HP3-S2Si, -0.8% biaxial strain in the (001) plane by MS-PBEl -> mean atomic volume 23.3 Å³ per atom; vs experiment: unstrained S2Si (I-42d): volume 21.34 Å³/atom (diffraction)
Ba2Sr4As3O2 [I4/mmm] by r2SCAN+rVV10 -> modulus of the strontium nuclear quadrupole coupling e²Qq/h 68.9 MHz, frequency of the uppermost Sr NQR line 11.5 MHz, principal component of the electric field gradient at the oxygen site -0.06 ×10²¹ V/m², oxygen electric field gradient (EFG) asymmetry parameter 0.00, modulus of the oxygen nuclear quadrupole coupling e²Qq/h 0.039 MHz, frequency of the uppermost O NQR line 0.012 MHz